| formula | symmetry | system | theory | remark | result | measured |
|---|---|---|---|---|---|---|
| GaAsO3 | R3m, No. 160 | - | TM | doubtful: the cell isn't fully relaxed | calculated lowest direct bandgap 3.676 eV | - |
| Y3PdZn2 intermetallic | P-3m1, No. 164 | - | r2SCAN meta-GGA | - | nearest-neighbour bond length d(Y–Zn) 3.03 angstrom; nearest-neighbour bond length d(Y–Pd) 3.04 angstrom | - |
| ScAgBi2 | P4/mmm | - | r2SCAN meta-GGA | - | heat of formation -0.24 eV per atom | - |
| MoNi8 intermetallic | I4/mmm, No. 139 | (301) face, NSP calculation | DFT (PBEsol) | - | work function 5.21 eV | - |
| rubidium sodium lithium sulfide Rb2NaLiS2 | P-4m2, No. 115 | with the lattice vectors of K2NaLiS2 | DFT (PBEsol) | - | lowest zone-center optical phonon frequency (negative if imaginary) 72.78 cm⁻¹ | - |
| La23Pt7Cd4 intermetallic | P6_3mc, No. 186 | - | r2SCAN meta-GGA | the magnetic order is undecided | total magnetic moment per atom 0.00 μB per atom | - |
| CdGa24P24S | R3m | no spin | r2SCANh | - | average volume per atom 20.4 A^3/atom | - |
| C15 ZrCr2 | - | - | OFR2 | - | orientation-averaged shear modulus G 60.3 GPa; aggregate Young's modulus 164 GPa; ν (polycrystalline) 0.360; C11 268 GPa; C12 158 GPa; C13 158 GPa | - |
| YSc3Ag4 | P4/mmm | - | r2SCAN meta-GGA | - | Y 4d electron count per atom (filled states) 2.2; mean energy of the filled yttrium 4d states measured from the Fermi level -1.91 eV; Sc 3d electron count per atom (filled states) 1.8; mean energy of the filled scandium 3d states measured from the Fermi level -1.74 eV; Ag 4d electron count per atom (filled states) 9.7; mean energy of the filled silver 4d states measured from the Fermi level -5.32 eV | - |
| Co4PtGa5 intermetallic | P4/mmm, No. 123 | - | r2SCAN meta-GGA | - | average volume per atom 12.3 A^3/atom | - |
| MnPtF6 | R-3 | - | r2SCAN with spin–orbit coupling | - | magnetocrystalline anisotropy energy per unit volume 0.070 MJ/m³; magnetic anisotropy ΔE 0.046 meV per magnetic atom | - |
| InxGa1−xAs (x = 0.75)/GaAs1−xSbx (x = 0.5625) heterojunction, strained to AlAs0.25Sb0.75 (001) | - | - | HSE06 with spin–orbit coupling | - | conduction band discontinuity ΔEc (positive if higher in GaAs0.4375Sb0.5625) 0.498 eV; valence band discontinuity ΔEv (positive if higher in In0.75Ga0.25As) -0.417 eV; calculated band gap of In0.75Ga0.25As 0.319 eV; calculated band gap of GaAs0.4375Sb0.5625 0.400 eV | - |
| PdPtZn4 intermetallic | C2/m, No. 12 | - | r2SCAN meta-GGA | - | shear modulus G 47.5 GPa; modulus of elasticity 129 GPa; ν 0.36; D_calc 11.1 g cm⁻³; modulus of hydrostatic compression 149 GPa; universal elastic anisotropy (AU) 1.3 | - |
| amorphous Mg61Ta32Ni7 (at.%) | - | - | r2SCAN meta-GGA | a learned potential made the glass; the alloy has partly unmixed; some cells are partly ordered | isochoric specific heat capacity from harmonic phonons at 500 K 0.317 kJ/(kg K); isochoric specific heat capacity from harmonic phonons at 600 K 0.319 kJ/(kg K) | - |
| lithium barium rhodium arsenide LiBaRh2As2 | P-3m1, No. 164 | - | r2SCAN meta-GGA | - | modulus of the arsenic nuclear quadrupole coupling e²Qq/h 36.3 MHz; highest NQR transition frequency for As 18.1 MHz | - |
| Ba2SeF2 | Fddd, No. 70 | - | r2SCAN+rVV10 | - | principal component of the electric field gradient at the barium site 8.78 ×10²¹ V/m²; electric field gradient asymmetry η at the barium nucleus 0.15; modulus of the barium nuclear quadrupole coupling e²Qq/h 50.1 MHz; highest NQR transition frequency for Ba 25.1 MHz; principal component of the electric field gradient at the selenium site -7.87 ×10²¹ V/m²; electric field gradient asymmetry η at the selenium nucleus 0.28 | - |
| ZnScInSe3 | Cmcm | (041) surface, ending in half a plane of ScSe4 over In | r2SCAN+rVV10 | - | E_surf 0.53 J m⁻² | - |
| PtS2 on Mo0.5W0.5Te2 | - | - | r2SCAN+rVV10 | - | binding energy Eb 15.96 meV/Å²; interlayer separation 3.605 angstrom; interfacial dipole step ΔV 0.158 eV | - |
| barium palladium antimonide BaPdSb2 | Cmcm, No. 63 | - | PET-MAD-S 1.6 (machine-learned potential) | - | heat of formation -0.92 eV per atom | - |
| PrOCl (001) grown on Ge (110), lattice match 3 | - | - | r2SCAN+rVV10 with HSE06 band edges | 4f levels left out | valence band discontinuity ΔEv (positive if higher in PrOCl) -3.15 eV; conduction band discontinuity ΔEc (positive if higher in PrOCl) 2.07 eV | - |
| Pb7SiC4 | P3m1 | at 8 GPa | r2SCAN+rVV10 | - | a-axis lattice constant 3.459 angstrom; lattice constant c 24.28 angstrom; D_calc 10.07 g cm⁻³; mean NN distance 2.136 angstrom; shortest C nearest-neighbour distance 1.317 angstrom; largest C–ligand distance in the first coordination shell 2.242 angstrom | - |
| CaMg9Zn3 | C2/m | - | r2SCAN meta-GGA | - | width of the energy range where the principal components of Re ε differ in sign 0.00 eV; average interband ε₂ between 800 and 2500 nm 64 | - |
| scandium gallium sulfide Sc5GaS4 | I4/m, No. 87 | - | r2SCAN meta-GGA | - | total magnetic moment per atom 0.00 μB per atom | - |
| lanthanum palladium antimonide La2Pd2Sb | P4/mbm, No. 127 | - | r2SCAN meta-GGA | - | ε′(633 nm) 0.54; imaginary part of the dielectric function at 633 nm 16 | - |
| YSc2Ag intermetallic | Pnma, No. 62 | - | r2SCAN meta-GGA | - | width of the energy range where the principal components of Re ε differ in sign 0.00 eV; average interband ε₂ between 800 and 2500 nm 37 | - |
| CdSbP | C2 | - | GW (G₀W₀@r2SCAN) | - | calculated bandgap energy 0.68 eV | - |
| YScO2(O2) | Cm | - | r2SCAN meta-GGA | - | mh* (⊥ bc plane) 1.1 m_0; hole eff. mass (b direction) 2.6 m_0; effective mass of holes in the c direction 8.8 m_0 | - |
| strontium cobalt ruthenium oxide Sr3CoRuO6 | C2/c, No. 15 | - | r2SCAN+U | - | modulus of the ruthenium nuclear quadrupole coupling e²Qq/h 134 MHz; highest NQR transition frequency for Ru 40.1 MHz | - |
| Bi2Hg3S2Cl8 | C2/m | on the r2SCAN+rVV10 structure | r2SCAN+rVV10 with independent particles and HSE06's gap, where absorption reaches 1 per μm | by direct transitions alone, 0.08 eV above the indirect gap | calculated optical bandgap (Eg^opt) 4.12 eV | band gap = 3.26 eV (optical measurement) |
| yttrium carbide Y2C3 | I-43d, No. 220 | dilute Si impurity | r2SCAN meta-GGA | it replaces C; with a chemical potential of -0.32 eV for the replaced atom | impurity solution energy relative to its pure element 0.95 eV | - |
| ScCuSi2 | Cmcm | - | r2SCAN meta-GGA | - | CIELAB lightness L* 80; color coordinate a* -3; b* 3; C* (CIELAB color) 4 | - |
| K3LaSi2O7 | P6_3/mmc, No. 194 | - | r2SCAN meta-GGA | - | effective mass of electrons in the (001) plane 0.63 m_0; electron mass parallel to the c-axis 0.58 m_0 | - |